Computed values

| Crystal | Symmetry | System | observed | Method | Result |
|---|---|---|---|---|---|
| Bi2Ge2S5 | P-3m1 | - | - | G0W0 from HSE06 with spin-orbit coupling | inversion energy by G0W0 (negative if inverted) 0.89 eV; margin of the class by G0W0 0.89 eV |
| Pt₈Ag₁₄F | No. 10 | (001) surface | - | RPBE | adsorption energy of O by RPBE 2.60 eV; adsorption energy of OOH by RPBE 4.22 eV; adsorption energy of O less that of OOH by RPBE -1.62 eV |
| aluminum thiophosphate | No. 82 | (001)-plane biaxial strain: -2% | unstrained AlPS4 (P222): volume 23.99 Å³/atom (diffraction) | r²SCAN | volume 22.3 Å³/atom |
| La₂CoInO₆ | No. 14 | - | - | r²SCAN+U | mean phonon frequency (La) 132 cm-1; mean phonon frequency (Co) 320 cm-1; mean phonon frequency (In) 192 cm-1; mean phonon frequency (O) 400 cm-1 |